## Mg2MnF6 (P42/mnm, no. 136)
r2SCAN + spin-orbit coupling results
magnetic anisotropy constant: -0.0078 MJ/m³
magnetic anisotropy energy: -0.0051 meV per magnetic atom
spin magnetisation: 0.56 T

## HfTi2 (P6/mmm, no. 191)
r2SCAN + spin-orbit coupling results
magnetic anisotropy constant: 1.04 MJ/m³
magnetic anisotropy energy: 0.19 meV per magnetic atom

## Mn5Ru3 (Cmmm, no. 65)
r2SCAN + spin-orbit coupling results
magnetic anisotropy constant: 1.57 MJ/m³
magnetic anisotropy energy: 0.21 meV per magnetic atom
magnetic anisotropy field: 11 T
magnetic hardness parameter: 3.87
bound on the energy product: 26 kJ/m³
spin magnetisation: 0.36 T

## NaAgRuCl6 (P-31c, no. 163)
r2SCAN + spin-orbit coupling results
magnetic anisotropy constant: 0.34 MJ/m³
magnetic anisotropy energy: 0.45 meV per magnetic atom

## CsLiMoBr6 (C2)
r2SCAN + spin-orbit coupling results
magnetic anisotropy constant: 0.14 MJ/m³
magnetic anisotropy energy: 0.27 meV per magnetic atom
spin magnetisation: 0.07 T

## MnFeB (Cmcm, no. 63)
r2SCAN + spin-orbit coupling results
magnetic anisotropy constant: 0.33 MJ/m³
magnetic anisotropy energy: 0.029 meV per magnetic atom
magnetic anisotropy field: 0.44 T
magnetic hardness parameter: 0.34
bound on the energy product: 511 kJ/m³
spin magnetisation: 1.90 T

## WMnIr2 (I4/mmm)
r2SCAN + spin-orbit coupling results
magnetic anisotropy constant: 8.97 MJ/m³

## SrCoRhAs2 (I-4m2, no. 119)
r2SCAN + spin-orbit coupling results
magnetic anisotropy constant: -0.28 MJ/m³
magnetic anisotropy energy: -0.17 meV per magnetic atom

## MnF4 (manganese tetrafluoride) (I41md, no. 109)
r2SCAN + spin-orbit coupling results
magnetic anisotropy constant: 0.22 MJ/m³
magnetic anisotropy energy: 0.078 meV per magnetic atom
magnetic anisotropy field: 0.89 T
magnetic hardness parameter: 0.85
bound on the energy product: 75 kJ/m³
spin magnetisation: 0.61 T

## K2MnGeTe4 (I-42m, no. 121)
r2SCAN + spin-orbit coupling results
magnetic anisotropy constant: -0.33 MJ/m³
magnetic anisotropy energy: -0.53 meV per magnetic atom

## AuCrSnSe3 (Cmcm, no. 63)
r2SCAN + spin-orbit coupling results
magnetic anisotropy constant: 0.11 MJ/m³
magnetic anisotropy energy: 0.098 meV per magnetic atom
magnetic anisotropy field: 1.1 T
magnetic hardness parameter: 1.49
bound on the energy product: 13 kJ/m³
spin magnetisation: 0.25 T

## Fe5SiB2 (I4/mcm)
r2SCAN + spin-orbit coupling results
magnetic anisotropy constant: -0.64 MJ/m³
magnetic anisotropy energy: -0.063 meV per magnetic atom
spin magnetisation: 1.67 T
experiment: magnetic anisotropy constant 0.3 MJ/m³ (roughly, at 300 K, from magnetisation measurements), saturation moment per atom 1.133 μB (tetragonal Cr5B3 type, ceramic, 5 K, SQUID magnetometry)

## BaRhF6 (R-3)
r2SCAN + spin-orbit coupling results
magnetic anisotropy constant: -6.47 MJ/m³
magnetic anisotropy energy: -5.1 meV per magnetic atom
spin magnetisation: 0.09 T

## FePd3Pt2 (P21/m, no. 11)
r2SCAN + spin-orbit coupling results
magnetic anisotropy constant: 1.16 MJ/m³
magnetic anisotropy energy: 0.64 meV per magnetic atom
magnetic anisotropy field: 4.4 T
magnetic hardness parameter: 1.83
bound on the energy product: 86 kJ/m³
spin magnetisation: 0.66 T

## HfTaFe2 (P4/mmm, no. 123)
r2SCAN + spin-orbit coupling results
magnetic anisotropy constant: 2.88 MJ/m³
magnetic anisotropy energy: 0.54 meV per magnetic atom

## Fe4AlGe (C2/m, no. 12)
r2SCAN + spin-orbit coupling results
magnetic anisotropy constant: 0.065 MJ/m³
magnetic anisotropy energy: 0.0076 meV per magnetic atom
magnetic anisotropy field: 0.10 T
magnetic hardness parameter: 0.18
bound on the energy product: 122 kJ/m³
spin magnetisation: 1.57 T

## Ba2LuFeO6 (Fm-3m, no. 225)
r2SCAN + spin-orbit coupling results
magnetic anisotropy constant: -0.078 MJ/m³
magnetic anisotropy energy: -0.066 meV per magnetic atom

## CsMnP (P4/nmm, no. 129)
r2SCAN + spin-orbit coupling results
magnetic anisotropy constant: 0.38 MJ/m³

## FePd4Cu4 (I4/mmm, no. 139)
r2SCAN + spin-orbit coupling results
magnetic anisotropy constant: 0.23 MJ/m³
magnetic anisotropy energy: 0.17 meV per magnetic atom
magnetic anisotropy field: 1.4 T
magnetic hardness parameter: 1.30
bound on the energy product: 34 kJ/m³
spin magnetisation: 0.41 T

## TlCr(SO4)2 (C2/m, no. 12)
r2SCAN + spin-orbit coupling results
magnetic anisotropy constant: 0.018 MJ/m³
magnetic anisotropy energy: 0.020 meV per magnetic atom

## C12H8MnN6O5 (P-1, no. 2)
r2SCAN + spin-orbit coupling results
magnetic anisotropy constant: 0.0075 MJ/m³
magnetic anisotropy energy: 0.015 meV per magnetic atom

## NiPd2Pt (P4/mmm, no. 123)
r2SCAN + spin-orbit coupling results
magnetic anisotropy constant: 3.14 MJ/m³
magnetic hardness parameter: 5.04
bound on the energy product: 31 kJ/m³
spin magnetisation: 0.39 T

## Cs2CdVBr6 (Fm-3m, no. 225)
r2SCAN + spin-orbit coupling results
magnetic anisotropy constant: -0.0068 MJ/m³
magnetic anisotropy energy: -0.013 meV per magnetic atom

## Fe4Pd15Bi (P4/mmm)
r2SCAN + spin-orbit coupling results
magnetic anisotropy constant: -1.10 MJ/m³
magnetic anisotropy energy: -0.51 meV per magnetic atom
spin magnetisation: 0.70 T